When NaScS₂ in I4₁/amd is calculated with HSE, the calculated Eg^dir is 2.50 eV.

We ran r²SCAN on V₃B₄ in Immm and found that its mass density is 5.51 g cm⁻³, its cohesive energy (E_coh) is 6.42 eV atom⁻¹ and its electronic DOS g(EF) is 0.38 per eV per atom. Experiment gives it a density of 5.427 g/cm³ (X-ray density).

We ran r²SCAN on Ti(TeO3)2 in P21 and found that its mass density is 5.03 g cm⁻³, its formation energy ΔEcp relative to the most competing phases is 19 meV/atom and its cohesive energy (E_coh) is 4.73 eV atom⁻¹.

When a sheet of CuSnO2 in P4mm (3 layers) is calculated with PBE+D3(BJ), the energy of cleavage is 0.4 J/m^2.

When MoTe₂ grown at 650 °C (anion share 0.3) with P at a doping level of 10^18 cm⁻³ is calculated with VASP (PBEsol), the log₁₀ of the hole density in cm⁻³ is 16.60, the acceptor binding energy is 0.265 eV and the chemical-potential supersaturation is 0.398 eV.

We ran GGA-PBE on YFe₂ in P6₃/mmc and found that its mass density is 6.87 g cm⁻³, its formation energy ΔEcp relative to the most competing phases is 21 meV/atom, its cohesive energy (E_coh) is 4.72 eV atom⁻¹ and its electronic DOS g(EF) is 1.17 per eV per atom.

When SrO₂ in I4/mmm is calculated with r²SCAN, the highest Γ-point phonon frequency without LO–TO splitting is 928 cm-1, the Raman scattering efficiency of the strongest peak in the 120–400 cm⁻¹ range is 0.0 10⁻⁹ per cm and steradian and the combined scattering efficiency of all Raman peaks from 120 to 400 cm⁻¹ (longitudinal optical phonons omitted) is 0.0 10⁻⁹ per cm and steradian. As measured, it has a highest zone-centre phonon of 865 cm⁻¹ (powder, Raman).

We ran isotropic Eliashberg theory in PBEsol on ScZnAl in Imma and found that its superconducting transition temperature from isotropic Eliashberg theory is 0.2 K.

When WReB₄ in P-6m2 is calculated with GGA-PBE, the B0 is 324 GPa.

We ran r2SCAN+rVV10 on PaPo₂ in P4/nmm (remark: the magnetic order is undecided) and found that its magnetic moment per atom is 0.6 μB per atom.

When delta-Pd₂Al₃ is calculated with GGA-PBE, the mean density of states in a window of roughly ±0.2 eV centred on EF is 0.234 states/eV per atom.

We ran r²SCAN on RhPtSi₂ in P2₁/m and found that its mass density is 10.20 g cm⁻³, its cohesive energy (E_coh) is 5.94 eV atom⁻¹ and its electronic DOS g(EF) is 0.14 per eV per atom.

We ran HSE06@PBE on In₂AlSb₃ in I-4m2 (on the lattice of Ga2AlSb3) and found that its calculated energy gap is 1.5 eV.

We ran r2SCAN+rVV10 on Ca2Mn2SnGe in P4mm and found that its mass density is 4.60 g cm⁻³, its formation energy ΔEcp relative to the most competing phases is 16 meV/atom and its cohesive energy (E_coh) is 3.72 eV atom⁻¹.

We ran r2SCAN+rVV10 on ThNTe in P4/nmm and found that its calculated energy gap is 0.0 eV.

We ran DD-r2SCANH with spin-orbit coupling on ilmenite-type CuVO₃ in R-3 and found that its smallest vertical gap relative to the band gap Eg, both from DD-r2SCANH is 0.04 eV.

We ran GGA-PBEsol on BaTe₂O₆ in Cmcm and found that its atomic volume is 15 Å³/atom.

We ran r²SCAN on La₂Co₁₄Zn₃ in R3m and found that its mass density is 8.32 g cm⁻³, its formation energy ΔEcp relative to the most competing phases is 76 meV/atom, its cohesive energy (E_coh) is 4.15 eV atom⁻¹ and its electronic DOS g(EF) is 0.76 per eV per atom.

When Y₃O₃BrCl₂ in Pmmn is calculated with HSE, the calculated Eg^dir is 6.13 eV.

We ran our DFT code (r2SCAN) on CuAlO₂–CuGaO₂ alloy (50% CuGaO₂) doped with Mg to 10^20.7 cm⁻³, grown at 1100 °C, anion share 0.8, copper share 1 and a hydrogen partial pressure of 10^−2 bar, with a post-growth anneal at 600 °C (remark: hydrogen from H2 or its compound with the anion, whichever gives it the lower chemical potential) and found that its log₁₀ of the hole density in cm⁻³ is 19.90, its acceptor binding energy is 0.497 eV and its log10(compensating charge concentration [cm^-3]) is 15.04.

When GdTiSi in P4/nmm is calculated with GGA-PBE, the ΔHf is -0.7 eV atom⁻¹.

When Cs2Fe2O3Se in R-3c is calculated with r²SCAN, the atomic volume is 23 Å³/atom.

When Ta₂B in P-3m1 is calculated with GGA-PBEsol, the atomic volume is 14 Å³/atom. In the lab, Ta2B (I4/mcm) shows a volume of 13.56 Å³/atom (diffraction).

We ran anisotropic Eliashberg theory in PBEsol on SrPt3Al2 in P6/mmm and found that its Tc (aniso. Eliashberg) is 0.0 K.

When KGaGe2Se6 in P1 is calculated with HSE, the calculated Eg^dir is 2.75 eV.

When an isolated sheet of GeBi₂Te₄ is calculated with DFT-LDA, the valence band maximum below the vacuum level is 5.4 eV.

We ran GGA-PBE on low-temperature orthorhombic NaCN in Pmmn and found that its mass density is 1.63 g cm⁻³, its formation energy ΔEcp relative to the most competing phases is 193 meV/atom and its cohesive energy (E_coh) is 4.92 eV atom⁻¹. In the lab, NaCN (Fm-3m) shows a density of 1.546 g/cm³.

We ran PET-OMAD-S (machine-learned potential) on Ca2NCl in R-3m and found that its G_Hill is 40.98 GPa, its VRH-averaged elastic modulus E is 100.7 GPa, its elastic stiffness c11 is 128.1 GPa, its elastic stiffness c12 is 34.26 GPa, its elastic stiffness c13 is 32.61 GPa and its elastic stiffness c33 is 104.6 GPa.

When CdCl in Cmc21 is calculated with r2SCAN+rVV10, the mass density is 4.54 g cm⁻³ and the cohesive energy (E_coh) is 2.32 eV atom⁻¹.

When ordered K₀.₅Na₀.₅BO₂ in R3 is calculated with r²SCAN, the atomic volume is 13 Å³/atom.

When VZn₂ in Fd-3m is calculated with GGA-PBE, the magnetic moment per atom is 0.0 μB per atom.

When ReMnGe₃ in P-4c2 is calculated with r²SCAN, the mass density is 9.77 g cm⁻³, the formation energy ΔEcp relative to the most competing phases is 107 meV/atom, the cohesive energy (E_coh) is 4.44 eV atom⁻¹ and the electronic DOS g(EF) is 0.21 per eV per atom.